As measured, BaMoO4 (I41/a) has a quadrupole coupling of 1.68 MHz (for Mo, for ⁹⁵Mo). Calculations on BaMoO4 (space group No. 11) with r²SCAN yield an absolute value of eQV_zz/h at the molybdenum nucleus of 5.79 MHz and a frequency of the uppermost Mo NQR line of 1.73 MHz.